{"compound": "cubic Sr4NiSb3O12", "space_group": "Im-3m, cubic", "method": "r2SCAN+U", "E_form [eV per atom]": -2.3}
{"compound": "orthorhombic Ni3Cu", "space_group": "Pmm2, orthorhombic", "method": "hybrid DFT (HSE06)", "remark": "doubtful: it includes the strain energy of another functional's geometry", "E_form [eV per atom]": 0.0}
{"compound": "orthorhombic Ca2HgSSe2", "space_group": "Cmc2_1, orthorhombic", "method": "DFT (r2SCAN)", "E_form [eV per atom]": -1.5}
{"compound": "B11 ZrAg", "method": "DFT (r2SCAN)", "E_form [eV per atom]": -0.1}
{"compound": "TiRu3O6", "space_group": "P-1", "method": "r2SCAN+U", "E_form [eV per atom]": -1.7}
{"compound": "orthorhombic ordered LaZnAl2Si0.5Ge0.5", "space_group": "Amm2, orthorhombic", "method": "hybrid DFT (HSE06)", "E_form [eV per atom]": -0.5}
{"compound": "orthorhombic Ni2RhSe4", "space_group": "Imma, orthorhombic", "method": "DFT (r2SCAN)", "E_form [eV per atom]": -0.4}
{"compound": "orthorhombic Zr2Co3Si4", "space_group": "Cmce, orthorhombic", "method": "DFT (r2SCAN)", "E_form [eV per atom]": -0.7}
{"compound": "rhombohedral Ti2SnN", "space_group": "R-3m, rhombohedral", "method": "PET-MAD-S 1.6 (machine-learned potential)", "E_form [eV per atom]": -1.2}
{"compound": "trigonal Ba3Lu2TcO9", "space_group": "P-3m1, trigonal", "method": "DFT (r2SCAN)", "E_form [eV per atom]": -3.0}
{"compound": "hcp Al", "space_group": "P63/mmc", "method": "DFT (r2SCAN)", "E_form [eV per atom]": 0.0}
{"compound": "Zr19Te20", "space_group": "R3m", "method": "DFT-PBEsol", "E_form [eV per atom]": -1.0}
{"compound": "tetragonal Au2ZrSn", "space_group": "P4/mmm, tetragonal", "method": "DFT (r2SCAN)", "E_form [eV per atom]": -0.4}
{"compound": "monoclinic NaSb", "space_group": "P2_1/c, monoclinic", "method": "DFT (r2SCAN)", "E_form [eV per atom]": -0.5, "lab value": "formation enthalpy = -66.2 kJ/mol (at 298 K)"}
{"compound": "tetragonal V3MnFe2", "space_group": "P4/mmm, tetragonal", "method": "DFT (r2SCAN)", "E_form [eV per atom]": -0.1}
{"compound": "tetragonal EuTi2Ir2", "space_group": "I4/mmm, tetragonal", "method": "PET-OMat-S (machine-learned potential)", "E_form [eV per atom]": -0.8}